WC gives Heusler LiNi2Sn a calculated band-gap energy of 0.0 eV. PBE predicts that zinc-blende ZnSe (F-43m) has a cell volume per atom of 24 Å^3/atom. Experimentally, ZnSe (F-43m) has a volume of 22.76 Å³/atom (diffraction). PBE+D3(BJ) predicts that 2H-SnS2 (P-3m1) (+1% biaxial strain in the (0001) plane) has a lowest zone-center optical phonon frequency (negative if imaginary) of 197.2 1/cm. r2SCAN+U gives MnF3 (C2/c) a ΔE vs. competing phases of -82 meV per atom. PBE predicts that the tin germanide Sn2Ge (Fm-3m, no. 225) has a cell volume per atom of 28 Å^3/atom. r2SCAN+rVV10 gives TmOBr (P4/nmm, no. 129) (temperature: 300) a highest directional κL at 300 K (r2SCAN+vdW) of 9.5 W/mK, a direction-averaged phonon thermal conductivity of the isotopically pure crystal at 300 K from the Boltzmann transport equation with r2SCAN of 6.66 W/mK, a four-phonon scattering rate of heat-carrying phonons normalized to their total rate at 300 K (Boltzmann equation, r2SCAN functional) of 14 %, a MFP below which phonons contribute 50% of κ_lat at 300 K (r²SCAN, BTE) of 13.3 nm, a lattice thermal conductivity κa at 300 K from r2SCAN BTE calculations of 9.48 W/mK and a lattice thermal conductivity along the b axis at 300 K (BTE, r2SCAN) of 9.48 W/mK. HSE06 gives LiAsO2 (Pca21, no. 29) a calculated band-gap energy of 5.2 eV. PBEsol predicts that intermetallic Ag2In3 (P-3m1, no. 164) has a ρ0λ along c of 9.552 10⁻¹⁶ Ω m².